Computed values

Crystal  Symmetry  Case  observed  Functional  Remark  Result
Cu2MgMn4P6O24  C2, no. 5  -  -  r2SCAN+U  -  volume 12.3 Å3/atom
zinc blende gallium phosphide  F-43m, no. 216  S–S complex (S_P–S_P)  -  r2SCAN meta-GGA  -  metastable double donor level (2+/+) above E_v 1.57 eV
Sr3GaRhO6  R-3c  at 300 K  -  r2SCAN meta-GGA  -  50% thermal conductivity accumulation frequency 60 cm^-1; 90% thermal conductivity accumulation frequency 210 cm^-1
La2Pd4GaP3  P-4m2  -  -  r2SCAN meta-GGA  metallic, and in good metals electrons carry most of the heat  Pugh's ductility index (B/G) 2.84; speed of longitudinal sound waves 4.84 km s⁻¹; transverse acoustic velocity 2.37 km s⁻¹; mean sound velocity v_m 2.66 km s⁻¹; Debye temperature T_D 301 K; minimum lattice thermal conductivity 0.77 W/mK
Ga on a BeTe(001) substrate  -  -  -  r2SCAN meta-GGA  -  interfacial energy γ 0.582 J/m²
rubidium mercury neptunium oxide (Rb3HgNp2O9)  P-3m1, no. 164  -  -  r2SCAN meta-GGA  -  nearest-neighbour bond length d(Np–O) 1.97 Å; nearest-neighbour bond length d(Hg–O) 2.37 Å; nearest-neighbour bond length d(Rb–O) 3.02 Å
calcium aluminum tin oxide (CaAl2SnO6)  R3, no. 146  -  -  DFT (PBEsol)  -  C33 252.3 GPa; C44 86.04 GPa; ν_H 0.260; longitudinal acoustic velocity (polycrystalline average) 7.707 km s⁻¹; transverse elastic wave velocity in the polycrystal 4.389 km s⁻¹; Debye temperature (elastic) 667.5 K
scandium tin hydride (ScSnH)  P-6m2, no. 187  -  -  r2SCAN meta-GGA  -  average net Bader charge per Sc atom 1.56 e; average net Bader charge per Sn atom -0.83 e; average net Bader charge per H atom -0.73 e
PtCuLa4Ba2O10  Cmmm, no. 65  -  -  r2SCAN meta-GGA  -  second-order elastic constant C11 214 GPa; second-order elastic constant C12 80.7 GPa; second-order elastic constant C13 87.8 GPa; second-order elastic constant C22 203 GPa; second-order elastic constant C23 67.3 GPa; second-order elastic constant C33 231 GPa
AgGaS2  Pmn21  -  -  r2SCAN meta-GGA  -  ΔE(VB1–VB2) 0.74 eV
Fe2ZrI8  C2/m  -  -  r2SCAN+U+rVV10  -  hole effective mass along b 1.3 m_0; effective hole mass parallel to a 1.7 m_0; out-of-plane hole effective mass (⊥ ab) 37 m_0
Sr-Ir-In compound SrIr2In3  Cmcm, no. 63  -  -  r2SCAN meta-GGA  -  interband ε_2 at 0.5 eV 86; interband ε_2 at 0.75 eV 52; interband ε_2 at 1 eV 28; interband ε_2 at 1.25 eV 18; interband ε_2 at 1.5 eV 13; interband ε_2 at 2 eV 11
Ge6O  P-31m, no. 162  -  -  r2SCAN meta-GGA  -  theoretical band-gap energy 0.00 eV
MgZrRh2  P63/mmc  (10-13) surface  -  r2SCAN meta-GGA  perhaps lowered by a distortion  surface energy γ 1.58 J/m²
yttrium zirconium tantalum nitride (Y3Zr2TaN6)  C2/m, no. 12  -  -  r2SCAN meta-GGA  -  nearest-neighbour bond length d(Ta–N) 2.23 Å; nearest-neighbour bond length d(Zr–N) 2.28 Å; nearest-neighbour bond length d(Y–N) 2.40 Å
paraelectric antimony sulfoiodide  -  -  a = 8.533, b = 4.104, c = 10.142 Å (powder, 300 K, synchrotron XRD, on the paper's own axes)  DFT (PBE)  -  lattice constant a 9.100 Å; lattice parameter b 4.120 Å; lattice constant c 10.993 Å